First-principles data

With r²SCAN+rVV10, we obtain for C<sub>4</sub>H<sub>4</sub>O<sub>2</sub> [P2<sub>1</sub>, #4] a m<sub>e</sub>* of 2.00 m_e.

Calculations on Gd<sub>3</sub>YO<sub>6</sub> (gadolinium yttrium oxide) [Cmc2<sub>1</sub>, #36] with r2SCAN yield a largest sphere-integrated spin magnetic moment of 6.86 Bohr magnetons, an avg. spin splitting (VBM − 1 eV to VBM) of 0.021 eV, a mean spin-splitting energy over the first 1 eV of the unoccupied bands of 0.010 eV and a total energy of the lowest non-AM ordering minus that of the lowest AM ordering of 0.0 meV per magnetic atom.

With r2SCAN, we obtain for YPdAs (yttrium palladium arsenide) [P6<sub>3</sub>/mmc, #194] an Y 4d contribution to N(E<sub>F</sub>) in states per eV per Y atom of 0.52, a Pd 4d contribution to N(E<sub>F</sub>) in states per eV per Pd atom of 0.056, an As 4s contribution to N(E<sub>F</sub>) in states per eV per As atom of 0.008 and an As 4p contribution to N(E<sub>F</sub>) in states per eV per As atom of 0.069.

Calculations on CsKPuCl6 [P-31c] with r²SCAN+rVV10 yield a Pu local moment of 3.85 Bohr magnetons.

Calculations on Tl2AlF5 [P4/mmm] with r2SCAN yield an atomic volume of 18.2 A^3/atom. When Tl2AlF5 (Cmcm) is measured, the volume is 19.32 Å³/atom (diffraction).

Calculations on the point defect O<sub>Se</sub> in Sb<sub>4</sub>(P<sub>2</sub>Se<sub>6</sub>)<sub>3</sub> [P2<sub>1</sub>/c, #14] (on the 4e position, fractional coordinates 0.43, 0.14, 0.38) with r²SCAN+rVV10 with HSE06 band edges (remark: further charges may be stable) yield a number of unpaired electrons in the +1 charge state of 1, a number of unpaired electrons in the 0 charge state of 0.00 and a number of unpaired electrons in the -2 charge state of 0.00.

With r²SCAN+rVV10, we obtain for Tl<sub>2</sub>Ag<sub>2</sub>Se<sub>3</sub>S [C2, #5] an average atomic basin volume of thallium from Bader analysis of 26.1 Å3, an average atomic basin volume of silver from Bader analysis of 23.4 Å3, an average atomic basin volume of selenium from Bader analysis of 31.5 Å3 and an average atomic basin volume of sulfur from Bader analysis of 27.4 Å3.

With PET-OMAD-S (machine-learned potential), we obtain for intermetallic YAgGa [P-6m2, #187] a formation energy of -0.55 eV atom⁻¹.